1. M'-YTaO4 (P2/c), on the r2SCAN structure: QSGW calculated Eg 7.51 eV [experimental value: optical gap 5.1 eV (at an unstated temperature, from absorption and luminescence, on a powder)]
2. Sr2CN2BrI (Cm), on the lattice of Ba2CN2BrI: HSE06 calculated Eg 4.53 eV
3. NpP2S7 (Fddd): r²SCAN+rVV10 calculated Eg 1.14 eV
4. Ti4NbAl3 (P4/mmm, no. 123): r2SCAN calculated Eg 0.00 eV
5. Sr2PI (R-3m, no. 166): HSE06 calculated Eg 2.26 eV
6. chalcopyrite AgInSe2 (I-42d), -3% uniaxial strain along [110]: r2SCAN calculated Eg 0.42 eV [experimental value: unstrained AgInSe2 (I-42d): band gap 1.2 eV]
7. orthorhombic Ba2In2O5, +0.5% biaxial strain in the (001) plane: HSE06 calculated Eg 2.16 eV [experimental value: Ba2In2O5 (Ima2): optical gap 2.94 eV (at an unstated temperature, by diffuse reflectance spectroscopy, on a polycrystal)]
8. NaYIn2Cl6 (R3, no. 146): LDA calculated Eg 3.19 eV
9. LuZrTi2P2 (I4mm), -1.5% biaxial strain in the (001) plane: HSE06 calculated Eg 0.00 eV
10. Na2HCl (P4/mmm, no. 123): r2SCAN calculated Eg 4.10 eV
11. LaZnPO (P4/nmm, no. 129): GW (G0W0 from r²SCAN) calculated Eg 1.67 eV [experimental value: band gap 1.5 eV (approximate)]
12. C16H18N2O9 (P1): HSE06 calculated Eg 3.64 eV